triclinic C8H20AlNO [P-1] by r²SCAN+rVV10 → theoretical band gap 4.94 eV
rhombohedral CCs2I18Zr7 [R-3] by r²SCAN+rVV10 → theoretical band gap 0.10 eV
monoclinic CsF4KO2W [Cm] by ωB97X → theoretical band gap 9.87 eV
monoclinic F6MoPu [C2/m] by HSE06 → theoretical band gap 3.26 eV
rhombohedral Al4Co2CuIr [R-3m] by PBEsol → theoretical band gap 0.00 eV
tetragonal scheelite BiO4V [I4_1/a] by DD-r²SCANH → theoretical band gap 3.52 eV
rhombohedral Ca2Cl2Se [R-3m] by HSE06 → theoretical band gap 4.34 eV
orthorhombic Ag2HfS3 [Cmce] by r2SCAN → theoretical band gap 1.36 eV
cubic AlMg2NbO6 [Fm-3m] by DD-RSH-CAM → theoretical band gap 4.03 eV
monoclinic CmCrPo2O [C2/m] by HSE06 → theoretical band gap 0.00 eV
ZrIr2Pd [P4/mmm] by PBEsol → theoretical band gap 0.00 eV
CuIn31Te16S32 [Cm] by HSE06 → theoretical band gap 0.73 eV
trigonal CoNiPt [P3m1] by HSE06 → theoretical band gap 0.00 eV
hexagonal NaNbO2 [P6_3/mmc] by QSGW → theoretical band gap 2.68 eV
Zn2TeS [Cm] by HSE06 → theoretical band gap 2.04 eV [experiment: ZnS0.5Te0.5 (alloy): band gap = 2.36 eV]
orthorhombic O21Se6Sr4V2 [Fdd2] by SCAN → theoretical band gap 3.01 eV [experiment: band gap = 2.66 eV (powder, UV-vis diffuse reflectance)]